Simulation summary

rVV10 gives C$_{16}$H$_{11}$N$_{3}$ (#2) a V/N of 9.5 A^3/atom. As measured, C16H11N3 (P-1) has a volume of 9.89 Å³/atom (293 K, diffraction).

r²SCAN+rVV10 gives a Cu$_{3}$Sn(100)/Cu$_{2}$GeTe$_{3}$(121) junction a W$_{sep}$ of 1.05 J m-2, a minimum interfacial distance of 2.41 Å and a contact potential V$_{c}$ of 0.368 eV.

r²SCAN+rVV10 predicts that the Tl$_{2}$ZnSiS$_{4}$ (1 1 0) surface (#82) (remark: perhaps lowered by a distortion) has an E$_{surf}$ of 0.41 J m-2.

HSE06 predicts that Hf$_{2}$FeGe (#63) has a DOS within ~0.2 eV of E$_{F}$ of 0.340 states/eV per atom, a near-E$_{F}$ spin polarization of 4.57 % and a largest on-site spin moment of 2.211 μB.